First-principles data

According to r2SCAN+U, Mn3(AsO4)2 [P4332] (remark: the magnetic order is undecided) has a net spin moment of 0.0 μB per atom.
According to AM05, intermetallic YMn₂Zn [R3m] has a net spin moment of 0.0 μB per atom.
At the r2SCAN+rVV10 level, Rb₂AgHg₂Cl₈ (rubidium silver mercury chloride) [C2/m] shows a net spin moment of 0.0 μB per atom.
According to r2SCAN+rVV10, Y₂FeS₅ (yttrium iron sulfide) [P2₁/c] has a net spin moment of 0.0 μB per atom.
According to HSE06, Tl₄MgNb₂O₈ (thallium magnesium niobium oxide) [P3̄1m] has a net spin moment of 0.0 μB per atom.
According to revPBE, Ni2In-type MnPtGa (remark: in its own antiferromagnetic order) has a net spin moment of 0.0 μB per atom. Experiment gives it a saturation moment per atom of 0.8767 μB (Ni2In type, powder, 4 K, VSM magnetometry).
At the LDA level, UCo₂Ge₂ (uranium cobalt germanide) [P4/mmm] shows a net spin moment of 0.2 μB per atom.
According to vdW-DF2, Mn₂Co₃Ge (manganese cobalt germanide) [Cmmm] has a net spin moment of 1.5 μB per atom.
According to r2SCAN+rVV10, Fr₂CuCrSe₄ (francium copper chromium selenide) [Fddd] has a net spin moment of 0.1 μB per atom.
According to r²SCAN, LaFe2Al2B [P4/mmm] has a net spin moment of 0.0 μB per atom.
At the r2SCAN+U level, inverse trirutile Cr₂MoO₆ shows a net spin moment of 0.0 μB per atom.
At the r2SCAN+U level, double perovskite Sr₂FeIrO₆ [C2/m] shows a net spin moment of 0.7 μB per atom.
According to r2SCAN+U+rVV10, copper(II) metavanadate [Pbcn] (remark: the magnetic order is undecided) has a net spin moment of 0.0 μB per atom.
At the r²SCAN level, intermetallic SrCa₂Mg [P4mm] shows a net spin moment of 0.0 μB per atom.
According to r2SCAN+U, LiAgMnCl₄ (lithium silver manganese chloride) [Imma] has a net spin moment of 0.0 μB per atom.
At the r²SCAN level, the (100) face of NpPd₂Si₂ (neptunium palladium silicide) [I4/mmm] (thickness t = 4.0 Å) (remark: not the ground state) shows a net spin moment of 0.8 μB per atom.
According to r²SCAN, La₂MnNiGe₄ (lanthanum manganese nickel germanide) [Amm2] has a net spin moment of 0.0 μB per atom.
According to PBEsol, a 2D form of chromium(III) oxide chloride has a net spin moment of 1.0 μB per atom.
At the r²SCAN level, TiMnCo4 [F-43m] shows a net spin moment of 1.5 μB per atom.
According to r2SCAN+rVV10, Pd2HfTaSe6 [P2/m] has a net spin moment of 0.0 μB per atom.
At the r²SCAN level, SrMnSeO₆ [P312] (in the unit cell of SrMnSO₆) shows a net spin moment of 0.3 μB per atom.
At the r2SCAN+U level, Ni₅O₈ (nickel oxide) [R3̄m] shows a net spin moment of 0.0 μB per atom.
At the PBEsol level, rhombohedral lanthanum aluminium oxide shows a net spin moment of 0.0 μB per atom.
At the PBEsol+SOC level, PuRu2 [Fd-3m] shows a net spin moment of 1.2 μB per atom.